Compound & Space group & System & Functional & Remark & Result & experiment \\
\hline
La2Mg4RhCu & Amm2 & - & r²SCAN & - & avg. Bader charge (La) 1.09 e; avg. Bader charge (Mg) 0.94 e; avg. Bader charge (Rh) -3.34 e; avg. Bader charge (Cu) -2.60 e & - \\
FeC6H2O4N2·2H2O & P-1 & - & r2SCAN+rVV10 & - & bandgap pressure coefficient αP -62.0 meV/GPa; calculated ∂Eg/∂(ln V) 1.19 eV; calculated derivative of the smallest direct gap with respect to ln V 1.19 eV; normalized volume derivative of the magnetic moment, (V/M)(dM/dV) -0.03; bulk modulus (K) 19.2 GPa & - \\
(11-20)-oriented Sc2TeSe surface & P-6m2 & t_film = 3.9 Å & PBEsol & - & γ_surf 0.59 J/m^2 & - \\
film of SrMg2Sb2(10-11) on La2SiO5(010) & - & - & r2SCAN+rVV10 with HSE06 band edges & - & VBO (SrMg2Sb2 − La2SiO5) 3.65 eV; CBO (SrMg2Sb2 − La2SiO5) -1.30 eV & - \\
ScHf4N4 & I4/m & - & PET-OMat-S (machine-learned potential) & - & lowest optical-branch frequency at the BZ center (negative for an imaginary mode) 141.7 1/cm & - \\
HfTiO4 (hafnium titanate) & P1 & neutral V(Hf), Wyckoff position 1a at (0, 0, 0), Hf-rich limit & r²SCAN & - & change in total magnetic moment 0.0 Bohr magnetons & - \\
hcp lanthanum & P63/mmc & - & r²SCAN & metallic, and in good metals electrons carry most of the heat & Pugh's ratio B/G 3.43; vl 2.33 km s⁻¹; transverse sound velocity 1.07 km s⁻¹; Debye sound velocity vD 1.20 km s⁻¹; Debye temperature 107 K; κph,min 0.22 W m⁻¹ K⁻¹ & La (hexagonal): Debye temperature 140 K (approximate); La (hexagonal, P63/mmc): longitudinal speed of sound 2770 m/s (293 K); La (α, P63/mmc): transverse speed of sound 1540 m/s, or 1.54 km/s \\
plumboselite (Pb3O2(SeO3)) & Cmc21 & holes & HSE06 + spin-orbit coupling & - & thermopower at 600 K for a doping level of 1e+18 cm⁻³ 700 μV K⁻¹; thermopower at 600 K for a doping level of 1e+19 cm⁻³ 502 μV K⁻¹; thermopower at 600 K for a doping level of 1e+20 cm⁻³ 306 μV K⁻¹; thermopower at 600 K for a doping level of 1e+21 cm⁻³ 128 μV K⁻¹ & - \\
BaSrCa2Zn4Si4 & C2/m & - & BEEF-vdW & doubtful: it includes the strain energy of another functional's geometry & E_f -0.42 eV atom⁻¹ & - \\
P6/mmm LaCu2(10-11) on P21/c La2Si2O7(001) & - & - & r2SCAN+rVV10 & - & shortest film–substrate distance 2.19 Å; dipole potential step across the interface -0.27 eV & - \\
Zr2WMo3 & R-3m & - & r²SCAN & - & elastic constant C11 294 GPa; elastic constant C12 157 GPa; elastic constant C13 154 GPa; elastic constant C33 311 GPa; elastic constant C44 66.6 GPa; elastic constant C14 7.7 GPa & - \\
BaZn2O3 & Immm & Cl(O), Wyckoff position 2c at (0.5, 0.5, 0), growth conditions giving the defect its lowest formation energy & r2SCAN with HSE06 band edges & further charges may be stable & formation energy at the VBM for charge state 0 3.43 eV & - \\
NiPt2Au & R-3m & - & r²SCAN & - & C_abs/V of a small sphere in water (400–700 nm) 16 μm²/μm³; C_abs/V of a small sphere in water (700–1350 nm) 3.2 μm²/μm³ & - \\
KLiPuO3 & P21/m & - & r2SCAN+U & - & mean K Bader volume 20.5 Å^3; mean Li Bader volume 2.8 Å^3; mean Pu Bader volume 17.2 Å^3; mean O Bader volume 17.6 Å^3 & - \\
Ba2MgP2 & Cmc21 & - & GW (G0W0 from r2SCAN) & - & calculated energy gap 1.79 eV & - \\
CaHf2N3 & Immm & - & r²SCAN & - & specific surface energy of the easiest face in its most favourable termination 1.02 J/m^2; WF of the most easily formed facet in its most stable termination 1.92 eV & - \\
Sr3Cr2O6 & I4/mmm & - & r²SCAN & - & lowest optical-branch frequency at the BZ center (negative for an imaginary mode) 88.79 1/cm & - \\
Sr3I5Br & P2/m & - & r2SCAN+rVV10 & - & energy above the hull (EAH) 50 meV atom⁻¹; cohesive energy 3.60 eV atom⁻¹; D_calc 4.00 g/cm^3; spin-orbit-corrected formation energy per atom -1.967 eV atom⁻¹ & - \\
C14H15BrO4S & P-1 & - & HSE06 & - & calculated energy gap 4.50 eV & - \\
TiTcPtAl & F-43m & - & r²SCAN & - & nearest-neighbour Tc–Al distance 2.65 Å; nearest-neighbour Ti–Pt distance 2.65 Å; nearest-neighbour Ti–Tc distance 2.65 Å & - \\
cubic BaZrO3 & Pm-3m & on the r2SCAN structure & HSE06 & - & calculated smallest direct band-gap energy Eg,dir 4.97 eV & smallest direct gap 4.86 eV (cubic perovskite, UV-visible transmittance) \\
HfZr2CoCu2Al3 & Amm2 & - & r²SCAN & - & abs(CQ) for Zr 21.2 MHz; position of the highest-frequency peak in the zirconium NQR spectrum 6.16 MHz; Co-site Vzz -2.55 ×10²¹ V/m²; quadrupole asymmetry parameter for cobalt 0.11; abs(CQ) for Co 25.9 MHz; position of the highest-frequency peak in the cobalt NQR spectrum 5.55 MHz & - \\
(C6H8N2)(C6Br2F4) & P-1 & - & r2SCAN+rVV10 & - & Pugh's ratio B/G 2.46; vl 3.17 km s⁻¹; transverse sound velocity 1.63 km s⁻¹; Debye sound velocity vD 1.83 km s⁻¹; Debye temperature 241 K; κph,min 0.70 W m⁻¹ K⁻¹ & - \\
Hg5S2Te3 & Imm2 & - & PBEsol & - & bulk modulus K 46 GPa & - \\
Cu4Au2Al & Cmmm & - & r²SCAN & - & avg. Bader charge (Cu) -0.04 e; avg. Bader charge (Au) -0.80 e; avg. Bader charge (Al) 1.76 e & - \\
MgZnGa2Al2O8 & Imm2 & - & mTASK & - & calculated minimum direct band gap 5.587 eV & - \\
NiTeSe & P3m1 & - & r2SCAN+rVV10 & - & ρλ product along the least favorable axis 16.1 ×10⁻¹⁶ Ω m² & - \\
Ni2ZnGa & Fm-3m & - & r²SCAN & metallic, and in good metals electrons carry most of the heat & Pugh's ratio B/G 4.19; vl 5.08 km s⁻¹; transverse sound velocity 2.16 km s⁻¹; Debye sound velocity vD 2.44 km s⁻¹; Debye temperature 320 K; κph,min 1.0 W m⁻¹ K⁻¹ & - \\
YAg on 4H-SiC(000-1) & - & - & r2SCAN with HSE06 band edges & this method failed its lab check & Schottky barrier Φn 1.63 eV; Schottky barrier Φp 1.51 eV & - \\
FeIr2 & Cm & - & r²SCAN & - & ρλ product along the least favorable axis 21.9 ×10⁻¹⁶ Ω m² & - \\
ScInF6 & R-3 & electrons & HSE06 + spin-orbit coupling & - & largest ratio of power factor to scattering time at 600 K with a thermopower of at least 100 μV/K in magnitude 9.3 ×10¹⁰ W/(m K² s); largest ratio of power factor to scattering time at 900 K with a thermopower of at least 100 μV/K in magnitude 25 ×10¹⁰ W/(m K² s) & - \\
Y6TcO12 & R-3 & - & r²SCAN & - & hole effective mass in the ab plane 30 m₀; mh* along c 3.3 m₀ & - \\